DFT results

| Crystal | Symmetry | Case | experimental value | Theory | Remark | Result |
|---|---|---|---|---|---|---|
| Ga2AlN3 | I-4m2 | -0.75% biaxial strain in the (110) plane | - | DFT-PBEsol | - | total (electronic + ionic) dielectric constant 9.6 |
| zircon-type HoPO4 | - | - | volume 11.86 Å³/atom (diffraction) | vdW-DF2 | - | volume per atom 12.6 Å³/atom |
| Pt2AgCu2 | I4mm | - | - | PET-OMat-S (machine-learned potential) | - | bulk modulus B 160 GPa |
| RaThAs2 | R-3m | - | - | r2SCAN+rVV10 | - | E_hull 0.0 meV/atom; atomisation energy per atom 5.03 eV atom⁻¹; mass density 7.66 g/cm3; heat of formation with spin-orbit effects included -1.492 eV atom⁻¹ |
| BaFe2Se3 | Pmc2_1 | at a temperature of 300 K | - | r2SCAN+rVV10 | - | phonon thermal conductivity along the a axis 0.98 W/mK; κ_lat (b axis) 0.41 W/mK; lattice thermal conductivity along the c axis 0.35 W/mK |
| VZn15 | P-6m2 | - | - | DFT-r2SCAN | - | bulk modulus B 95 GPa |
| K2Mg(CO3)2·4H2O | P21/c | holes | - | r2SCAN + SOC | The holes are so heavy that they may hop rather than move in bands, which the calculation assumes | thermopower S with 1e+18 carriers/cm³ at 600 K 857 uV/K; thermopower S with 1e+19 carriers/cm³ at 600 K 659 uV/K; thermopower S with 1e+20 carriers/cm³ at 600 K 460 uV/K; thermopower S with 1e+21 carriers/cm³ at 600 K 258 uV/K |
| Sc2MoO6 | P4_2/mnm | holes | - | HSE06 + SOC | - | thermopower S with 1e+18 carriers/cm³ at 300 K 585 uV/K; thermopower S with 1e+19 carriers/cm³ at 300 K 388 uV/K; thermopower S with 1e+20 carriers/cm³ at 300 K 198 uV/K; thermopower S with 1e+21 carriers/cm³ at 300 K 57 uV/K |
| MgO | - | F-N pair (F_O–N_O) | - | DFT-r2SCAN | - | relative energy of the most stable configuration found at 4.21 Å separation (q = 0, closest pair set to zero) 0.13 eV |
| CuPt-ordered InAs0.5P0.5 | R3m | - | - | r2SCAN + SOC | The undoped crystal's own electrons and holes change the coefficient by 10 μV/K or more up to 10¹⁸ per cm³ at 600 K and up to 10¹⁹ at 900 K, and the second set's often at heavier doping and lower temperature too. Those values, of which some even have their sign reversed, hang on the gap, and on giving electrons and holes the same relaxation time. r2SCAN usually makes a gap too narrow. HSE06 gives these bands a gap of 0.74 eV | intrinsic electrical conductivity in the a direction divided by the relaxation time at 300 K 0.00012 ×10¹⁸ per Ω m s; intrinsic electrical conductivity in the a direction divided by the relaxation time at 600 K 0.033 ×10¹⁸ per Ω m s; intrinsic electrical conductivity in the a direction divided by the relaxation time at 900 K 0.26 ×10¹⁸ per Ω m s; intrinsic electrical conductivity in the c direction divided by the relaxation time at 300 K 0.00010 ×10¹⁸ per Ω m s; intrinsic electrical conductivity in the c direction divided by the relaxation time at 600 K 0.028 ×10¹⁸ per Ω m s; intrinsic electrical conductivity in the c direction divided by the relaxation time at 900 K 0.23 ×10¹⁸ per Ω m s |
| Rb2TeI6 | Fm-3m | - | - | r2SCAN + SOC | The undoped crystal's own electrons and holes change the coefficient by 10 μV/K or more up to 10¹⁸ per cm³ at 900 K, and the second set's often at heavier doping and lower temperature too. Those values hang on the gap, and on giving electrons and holes the same relaxation time. r2SCAN usually makes a gap too narrow. HSE06 gives these bands a gap of 1.51 eV | Seebeck coefficient S (undoped, DOS scattering, 600 K) -999 uV/K; Seebeck coefficient S (undoped, DOS scattering, 900 K) -675 uV/K |
| ordered Cd0.25Zn0.75O | Pmn2_1 | - | - | DFT-r2SCAN | - | largest linear electro-optic coefficient 5.56 pm/V; largest product of the cubed refractive index and the Pockels coefficient 62.0 pm/V; max. EO figure of merit n³r/εr (εr parallel to the field) 5.87 pm/V |
| ordered Rb0.5Li0.5PmSe2 | Cmcm | - | - | r2SCAN+rVV10 | 4f levels left out | E_hull 0.0 meV/atom; mass density 5.15 g/cm3 |
| MnFe2Ni | I4/mmm | - | - | PBEsol+DMFT | - | largest local d moment surviving at long times in the paramagnet 1.588 μ_B; largest instantaneous d-electron local moment 2.546 μ_B; quasiparticle mass renormalisation 2.893 |
| YPSe4 | P-1 | - | - | r2SCAN + SOC | - | intrinsic conductivity per unit relaxation time (σ/τ) at T = 900 K 0.0013 ×10¹⁸ per Ω m s |
| La3AlS | Pm-3m | - | - | DFT-HSE06 | - | volume per atom 32.8 Å³/atom |
| Cd2P3Cl | C2/c | - | - | DFT-r2SCAN | - | single-crystal elastic constant C46 -5.3 GPa |
| gamma-nitrogen (N) | - | - | - | r2SCAN + SOC | - | spin splitting of the valence band 0.00 meV; valence-band linear Rashba/Dresselhaus spin-splitting coefficient 0.00 eV Å; spin splitting of the conduction band 0.00 meV; conduction-band spin-splitting constant α 0.00 eV Å |
| Y4Ga2O9 | P2_1/c | Y vacancy defect (Vac_Y), on the 4e position, fractional coordinates 0.41, 0.63, 0.06 | - | r2SCAN with HSE06 band edges | further charges may be stable | transition level ε(3+/2+) measured from the VBM 0.51 eV; transition level ε(3+/2+) measured down from the CBM 4.83 eV; transition level ε(2+/1+) measured from the VBM 0.77 eV; transition level ε(2+/1+) measured down from the CBM 4.57 eV; transition level ε(2−/3−) measured from the VBM 1.93 eV; transition level ε(2−/3−) measured down from the CBM 3.40 eV |
| Y2Zn15Ga2 | R-3m | - | - | DFT-r2SCAN | - | Y-site Vzz 0.91 ×10²¹ V/m²; ηQ(Y) 0.00; Ga-site Vzz -6.95 ×10²¹ V/m²; ηQ(Ga) 0.00; Ga quadrupolar coupling constant CQ (absolute value) 28.7 MHz; highest NQR transition frequency for Ga 14.4 MHz |
| Tl3Pu2VSe6 | C2/m | - | - | r2SCAN+rVV10 | - | formation enthalpy -1.17 eV atom⁻¹ |
| Sn2Ge4SeTe5 | Pm | neutral antisite Te on the Ge sublattice (Te_Ge) (next to 1 Se and 5 Te), 48 atoms per supercell | - | DFT-r2SCAN | - | average displacement of first-nearest-neighbor atoms away from the defect site 0.154 angstrom; largest displacement magnitude among host-lattice atoms 0.417 angstrom |
| 1L MoTe2/TiN (100) | - | - | - | r2SCAN+rVV10 with HSE06 band edges | this method failed a lab check: a barrier's change between two contacts, against spectra | n-type barrier height 0.198 eV; p-type barrier height 1.18 eV |
| BiMnO3 | C2/c | - | static permittivity 18.5 (monoclinic distorted perovskite, single crystal, 300 K, infrared reflectivity) | r2SCAN+U, with PBEsol+U's ε∞ | - | total (electronic + ionic) dielectric constant 41.5 |
| CsNdNi4Ge4 | P4/mmm | - | - | DFT-r2SCAN | - | formation enthalpy -0.40 eV atom⁻¹ |
| TaWC2 | P6_3/mmc | - | - | DFT-r2SCAN | - | mass density 15.12 g/cm3; formation energy with respect to competing phases 192 meV/atom; atomisation energy per atom 8.01 eV atom⁻¹; D(EF) 0.44 per eV per atom |
| LaYCo | Immm | ε_[100] = +1.6%, uniaxial | - | HSE12 | - | wavenumber of the lowest-lying optical phonon at the Brillouin zone centre (negative if imaginary) 38.39 cm-1 |
| La2NiSn2 | C2/m | - | - | DFT-r2SCAN | - | density of states at the Fermi level 0.57 per eV per atom |
| KLa2NbO6 | C2/m | holes | - | r2SCAN + SOC | The holes are so heavy that they may hop rather than move in bands, which the calculation assumes | thermopower S with 1e+18 carriers/cm³ at 900 K 846 uV/K; thermopower S with 1e+19 carriers/cm³ at 900 K 648 uV/K; thermopower S with 1e+20 carriers/cm³ at 900 K 449 uV/K; thermopower S with 1e+21 carriers/cm³ at 900 K 250 uV/K |
| LaGeI | P-3m1 | - | - | r2SCAN+rVV10 | - | color coordinate L* 67; a* (CIELAB colour) 7; CIELAB yellow-blue coordinate b* 10; CIELAB chroma 13 |
| NaSr3TaO6 | R-3c | at a temperature of 300 K | - | DFT-r2SCAN | - | phonon thermal conductivity along the a axis 4.0 W/mK; κ_lat (b axis) 4.0 W/mK; lattice thermal conductivity along the c axis 4.6 W/mK |
| GdNiZn | P-62m | - | - | DFT-r2SCAN | - | Zn quadrupolar coupling constant CQ (absolute value) 5.14 MHz; highest NQR transition frequency for Zn 1.38 MHz |